First-principles data

At the r2SCAN+rVV10 level, 1T-SnSe2 shows a volume per atom of 26 Å³ per atom. When it is measured, the volume is 25.64 Å³/atom (diffraction). According to DFT (r2SCAN), CuIrS2 (space group No. 12) has a volume per atom of 17 Å³ per atom.